1. NaIn (Fd-3m): r²SCAN plasma energy 2.9 eV, root mean square Fermi speed 0.71 ×10⁶ m/s, coupling weighted logarithmic mean phonon energy 8.6 meV, coupling weighted root mean square phonon energy 11 meV, lambda times mean square phonon energy 27 meV², phonon energy below which half of lambda lies 9.8 meV
2. MnP-type RhAs: GGA-PBEsol volume 15.3 Å³/atom; vs experimental value: volume 15.09 Å³/atom (diffraction)
3. rocksalt SrSe, conduction-band electrons: r2SCAN + SOC Seebeck coefficient at 600 K (doping 1e+18 per cm³) -581 μV/K, Seebeck coefficient at 600 K (doping 1e+19 per cm³) -383 μV/K, Seebeck coefficient at 600 K (doping 1e+20 per cm³) -194 μV/K, Seebeck coefficient at 600 K (doping 1e+21 per cm³) -59 μV/K
4. cubic Ti3Ta3N (No. 227): r²SCAN bulk modulus 171 GPa
5. CaCu2Zn5 (Immm): r²SCAN field gradient Vzz (Ca) 2.31 ×10²¹ V/m², field gradient's asymmetry (Ca) 0.45, quadrupole coupling size (Ca) 2.28 MHz, highest NQR line (Ca) 0.479 MHz, field gradient Vzz (Cu) 1.19 ×10²¹ V/m², field gradient's asymmetry (Cu) 0.03
6. rhombohedral Y2ZnTiO6 (No. 146): r²SCAN electrons per atom (filled shells, O 2p) 5.0, band centre from the valence band top (filled shells, O 2p) -2.01 eV
7. rhombohedral Mn5O8 (No. 148): r2SCAN+U energy above competing phases 24 meV/atom
8. monoclinic LaRhSn3 (No. 10): r²SCAN wavelength (dip in reflectance) 480 nm, reflectance (dip in reflectance) 43 %
9. orthorhombic BaLaAgTe2S (No. 63), mobile holes (h⁺): r2SCAN + SOC highest power factor over relaxation time (300 K) 8.5 ×10¹⁰ W/(m K² s), highest power factor over relaxation time (600 K) 20 ×10¹⁰ W/(m K² s), highest power factor over relaxation time (900 K) 32 ×10¹⁰ W/(m K² s)
10. monoclinic NaAuTe2 (No. 14): r2SCAN+rVV10 formation energy -0.47 eV/atom
11. monoclinic ZrO2, pair made of a Sr dopant on a Zr site and a Ti dopant on a Zr site: PBE0 binding energy (positive if they attract) (Sr_Zr(-2) + Ti_Zr(0) → Sr_Zr–Ti_Zr(-2)) 0.51 eV, binding energy (positive if they attract) (Sr_Zr(-2) + Ti_Zr(-1) → Sr_Zr–Ti_Zr(-3)) -0.13 eV
12. monoclinic Na2Ca3B5O8(SO4)2(OH)2Cl (No. 15), antisite Cl on the O sublattice, site 8f at 0.22 0.03 0.39, in the growth that favours it most: r2SCAN with HSE06 band edges formation energy with Fermi level at valence band top (charge +1) -0.28 eV, formation energy with Fermi level at valence band top (charge 0) 4.54 eV, formation energy with Fermi level at valence band top (charge -1) 9.00 eV